DFT results

## C28H28CuN2O8 [P-1]
r2SCAN+rVV10 results
volume per atom: 9.2 Å3/atom

## NaSrTeF [P4/nmm]
r2SCAN+rVV10 results
volume per atom: 24.4 Å3/atom

## Ta2CuAu [P4mm]
r²SCAN results
volume per atom: 16.2 Å3/atom

## In4Bi [P-3m1]
BEEF-vdW results
volume per atom: 30.2 Å3/atom

## Cs2Ba2PAs [P4mm]
MACE-MPA-0 (machine-learned potential) results
volume per atom: 44.2 Å3/atom

## cubic CdO2 [Pa-3]
vdW-DF-C09 results
volume per atom: 12.5 Å3/atom

## BaHgGe2O6 [P21/c]
r²SCAN results
volume per atom: 15.8 Å3/atom

## V2WGe2Si4 [C222]
PET-MAD-S 1.6 (machine-learned potential) results
volume per atom: 13.3 Å3/atom

## BiScSe2 [R-3m]
r2SCAN+rVV10 results
volume per atom: 27.2 Å3/atom

## Ca2Pd4AgGa3 [P-4m2]
r²SCAN results
volume per atom: 18.9 Å3/atom

## Li3BO3 [P21/c]
r2SCAN+rVV10 results
volume per atom: 8.5 Å3/atom
experiment: volume = 8.74 Å³/atom (diffraction)

## PbB2S4 [P21/c]
r²SCAN results
volume per atom: 19.1 Å3/atom